We ran DFT (r2SCAN) on Ca2Au2In (C2/c) and found that its cell volume per atom is 24.5 Å³/atom.
In the lab, AuCd3 (P63cm) shows a volume of 20.38 Å³/atom (diffraction). When AuCd3 intermetallic (P6_3cm, No. 185) is calculated with DFT (r2SCAN), the cell volume per atom is 20.8 Å³/atom.
We ran r2SCAN+U+rVV10 on bismuth manganite (Pc, No. 7) and found that its cell volume per atom is 12.5 Å³/atom.
When Tl2MgNiCl6 (thallium magnesium nickel chloride) (P-3m1, No. 164) is calculated with r2SCAN+rVV10, the cell volume per atom is 23.9 Å³/atom.